[r2SCAN with HSE06 band edges] Zn5TeSe4 (space group I-4m2), F dopant on a Te site (F_Te), in the growth that favours it most: defect formation energy at the valence band maximum (q = +1) = -0.15 eV, defect formation energy at the valence band maximum (q = 0) = 1.66 eV, defect formation energy at the valence band maximum (q = -1) = 2.66 eV
[PET-OMat-S (machine-learned potential)] AlAgRu4Mo2 (space group R-3m), -1.2% uniaxial strain along [0001]: volume = 14.6 Å3/atom
[HSE06 hybrid DFT] Li2HPO4 (space group Pmn21): theoretical energy band gap = 7.11 eV
[HSE06 hybrid DFT] B20 OsSi: volume = 13.3 Å3/atom [experimental value: volume = 13.22 Å³/atom (diffraction)]